Calculated properties

[r2SCAN+rVV10] Sb2OF8 (C2/m): mean Bader basin volume (Sb) = 8.2 Å³, mean Bader basin volume (O) = 15.5 Å³, mean Bader basin volume (F) = 14.9 Å³
[r2SCAN+rVV10] Sb2S3 (C2/m), at 300 K: lattice thermal conductivity = 2.0 W/(m K), isotopically pure lattice thermal conductivity = 2.0 W/(m K), lattice thermal conductivity in 100 nm grains = 1.6 W/(m K), lattice thermal diffusivity = 1.3 mm²/s, isochoric heat capacity = 1.51 MJ/(m³ K), heat capacity weighted anharmonic linewidth percent of frequency = 4.5 [experiment: Sb2S3 (Pnma): thermal conductivity 1.3 W/(m K) (300 K)]
[r2SCAN] bixbyite-type Tm2S3 (remark: 4f levels left out): gap slope with pressure = -35.9 meV/GPa, computed gap slope with log volume = 2.64 eV, computed least direct gap slope with log volume = 2.64 eV, hydrostatic bulk modulus = 73.5 GPa
[r2SCAN+rVV10 with HSE06 band edges] CdZn3Se4 (Amm2), Cd vacancy: unpaired electrons (charge -1) = 1, unpaired electrons (charge -2) = 0.00